Q: What does r2SCAN give for Ti2CoCu [Fm-3m]?
A: The magnetic ordering (Curie) temperature is 454 K, the mean-field estimate of the ordering temperature is 510 K, the Curie-Weiss temperature θCW is 510 K and the spin-wave bandwidth is 192 meV.

Task: estimate the r2SCAN result for SrAsH [P21/m].
Answer: effective mass of electrons 0.41 m_0

Q: What does r2SCAN give for the (101) surface of MnGe [P4/mmm]?
A: The surface formation energy is 0.72 J/m^2.

Q: What does r2SCAN with HSE06 band edges give for a zinc dopant on a gallium site in inverse spinel magnesium gallium oxide [Imma] (site 4e at 0 0.25 0.63) (remark: further charges may be stable)?
A: The unpaired electron number in the q = 0 state is 1 and the unpaired electron number in the q = -1 state is 0.00.

Q: What does G0W0 from r2SCAN give for KLaTe2 [R-3m] (atoms: as cut)?
A: The one-shot GW band gap is 2.67 eV.

Q: What does r2SCAN+rVV10 give for Na3Tl3SnI8 [R-3m]?
A: The average QTAIM atomic volume of Na is 10.2 Å³, the average QTAIM atomic volume of Tl is 33.5 Å³, the average QTAIM atomic volume of Sn is 25.7 Å³ and the average QTAIM atomic volume of I is 52.5 Å³.

Task: estimate the perturbation theory (r2SCAN) result for AgZn2GaTe4 [I-42m].
Answer: electronic relative permittivity εel provided to AMSET 8.8

Q: What does HSE06 give for a chlorine dopant on an oxygen site complexed with a germanium dopant on a zirconium site in monoclinic zirconium(IV) oxide?
A: The metastable transition level (+4/+3) below Ec is 5.13 eV, the metastable triple donor level (+3/+2) above Ev is 0.40 eV, the metastable triple donor level (+3/+2) below Ec is 4.81 eV, the metastable double donor level (+2/+1) above Ev is 0.38 eV and the metastable double donor level (+2/+1) below Ec is 4.83 eV.

Task: estimate the PBEsol result for LaIrGa3 [I4mm].
Answer: DOS within ~0.2 eV of EF 0.568 states/eV per atom, modulus of rigidity (Hill average) 31.38 GPa, VRH Young's modulus 85.20 GPa, C11 135.8 GPa, C12 64.46 GPa and C13 87.53 GPa

In experiments on MnWO4 (P2/c), the ordered moment is 4.6 μB (for Mn, at a low temperature, by neutron powder diffraction, on a polycrystal).
Task: estimate the HSE06 result for wolframite-type manganese tungsten oxide.
Answer: largest site-resolved magnetic moment 4.20 μB, net magnetization 0.00 T and energy of the lowest non-ferromagnetic order relative to the ferromagnetic state -9 meV per magnetic atom

Task: estimate the SCAN result for ZrNiGe [P4/nmm] (at 15 GPa).
Answer: DOS within ~0.2 eV of EF 0.469 states/eV per atom

Task: estimate the DD-RSH-CAM result for a silver-site vacancy in Ag2SnTeSe2 [Cmc21].
Answer: acceptor level (0/-1) above Ev 0.07 eV and acceptor level (0/-1) below Ec 0.91 eV